DFT results

With HSE06, we obtain for N on O's site in Li8PbO6 (R-3) (remark: further charges may be stable) a charge-state transition level (+1/+3) referenced to the VBM of 1.07 eV, a charge-state transition level (+1/+3) under the CBM of 3.02 eV, a charge-state transition level (0/+1) referenced to the VBM of 1.23 eV, a charge-state transition level (0/+1) under the CBM of 2.85 eV, a charge-state transition level (-1/0) referenced to the VBM of 2.42 eV and a charge-state transition level (-1/0) under the CBM of 1.66 eV. Calculations on C$_{16}$H$_{14}$Cu$_{2}$I$_{2}$N$_{4}$S$_{2}$ (P2$_{1}$/c, #14) with r2SCAN+rVV10 yield an energy above the convex hull of 251 meV/atom, an E$_{coh}$ of 4.81 eV/atom, a crystallographic density D$_{x}$ of 2.54 g/cm³ and a formation energy E$_{f}$ calculated with spin–orbit coupling (SOC) of 0.001 eV/atom. Calculations on lanthanum(III) selenite (Cc, #9) with r2SCAN yield a modulus of rigidity of 26 GPa and an elastic modulus of 68 GPa. Calculations on Pd on Li's site in Li2PdO2 (Immm) with r2SCAN with HSE06 band edges yield a charge-state transition level (0/+1) referenced to the VBM of 1.38 eV, a charge-state transition level (0/+1) under the CBM of 1.82 eV, a charge-state transition level (-1/0) referenced to the VBM of 2.23 eV and a charge-state transition level (-1/0) under the CBM of 0.97 eV. With r2SCAN+rVV10 with HSE06 band edges, we obtain for N on S's site in MgCd4S5 (I-4) (site 8g at 0.1 0.81 0.76, in the growth that favours it most) (remark: further charges may be stable) an E$_{form}$ (E$_{F}$ at midgap) of 2.82 eV. With r2SCAN, we obtain for a neutral Cr vacancy in BaCrS2 (P4/nmm) (Cr-rich) an unrelaxed E$_{form}$ of 0.81 eV and a net moment change of 4.9 Bohr magnetons. Calculations on CuAu8As (P-31m) with PBEsol yield a modulus of rigidity of 22 GPa and an elastic modulus of 64 GPa. With r2SCAN+rVV10, we obtain for Cd$_{4}$SeS$_{3}$ (Pmn2$_{1}$, #31) a bulk modulus B$_{0}$ of 61 GPa. With r2SCAN, we obtain for a random mixed crystal of Ta$_{0.5}$Ti$_{0.5}$Fe$_{2}$ (P6$_{3}$/mmc, #194) a mean atomic volume of 13.4 Å³/atom. Calculations on Ti2IBrCl2 (Pmn21) with r2SCAN+U+rVV10 yield a m$_{h}$* along b of 6.2 m₀ and a hole eff. mass (a direction) of 9.2 m₀. Calculations on Fe5(PO4)4 (P-1) with r2SCAN+U yield a ΔE$_{f}$ of -2.17 eV/atom. With r2SCAN, we obtain for BaCa (Cmmm, #65) a theoretical energy gap of 0.00 eV. With PET-OMat-S (machine-learned potential), we obtain for Rb$_{2}$AgF$_{5}$ (P4/mmm, #123) (-1.5% uniaxial strain parallel to [100]) a mean atomic volume of 20.9 Å³/atom. With r2SCAN, we obtain for Cu$_{3}$CrSe$_{4}$ (P$\bar{4}$3m, #215) a dω/dP of the highest-frequency phonon of 1.2 cm-1/GPa, a Gruneisen parameter of the highest phonon mode of 0.14, a γ$_{min}$ for phonon modes with ω ≥ 50 cm-1 of -0.6 and a B of 37 GPa. Calculations on bismuth zinc titanate (Amm2, #38) with r2SCAN yield an energy above the convex hull of 53 meV/atom, an E$_{coh}$ of 4.72 eV/atom, a crystallographic density D$_{x}$ of 7.49 g/cm³ and a formation energy E$_{f}$ calculated with spin–orbit coupling (SOC) of -1.853 eV/atom. With r2SCAN, we obtain for Mg2Pd5Ag (I4/mmm) a ρλ along the worst axis of 11.1 ×10⁻¹⁶ Ω m². With PBEsol, we obtain for HfIrAuSn (I$\bar{4}$m2, #119) a lowest optical phonon frequency at Γ (imaginary shown as negative) of 72.03 cm^-1. With r2SCAN+rVV10, we obtain for Cs$_{2}$Li$_{2}$TiTe$_{4}$ (C222, #21) a mean atomic volume of 35.9 Å³/atom. With r2SCAN+rVV10, we obtain for dineodymium tritelluride (Pnma, #62) an average QTAIM charge of Nd of 1.73 e and an average QTAIM charge of Te of -1.15 e. With r2SCAN+rVV10, we obtain for a-Sr$_{0.2}$Ti$_{0.2}$O$_{0.6}$ (remark: a learned potential made the glass; this method failed its lab check; its conductivities tend to be low) a 100 K thermal conductivity by the Allen-Feldman (AF) method of 0.410 W/(m K), a 150 K thermal conductivity by the Allen-Feldman (AF) method of 0.530 W/(m K), a 200 K thermal conductivity by the Allen-Feldman (AF) method of 0.611 W/(m K), a 250 K thermal conductivity by the Allen-Feldman (AF) method of 0.668 W/(m K), a 400 K thermal conductivity by the Allen-Feldman (AF) method of 0.762 W/(m K) and a 500 K thermal conductivity by the Allen-Feldman (AF) method of 0.792 W/(m K). With r2SCAN+rVV10, we obtain for the RuAl(110)/rhombohedral trifluoride-type AlF$_{3}$(11$\bar{2}$0) interface (remark: this method failed a lab check: a work of adhesion's change between two substrates) an interfacial work of separation of 0.36 J m⁻², a work of adhesion W$_{ad}$ (at most 2γ_metal) of 0.36 J m⁻² and a Young's contact angle of 150 °. Calculations on MoCo$_{2}$B$_{4}$ (Immm, #71) with r2SCAN yield a mean atomic volume of 8.1 Å³/atom. When it is measured, the volume is 8.34 Å³/atom (diffraction). With r2SCAN+U, we obtain for a (0 1 0)-oriented surface of Mn$_{5}$SiO$_{12}$ (Cmmm, #65) a surface energy σ of 1.28 J m⁻². With r2SCAN, we obtain for CeYP$_{2}$ (R$\bar{3}$m, #166) an average QTAIM charge of Ce of 1.68 e, an average QTAIM charge of Y of 1.86 e and an average QTAIM charge of P of -1.77 e.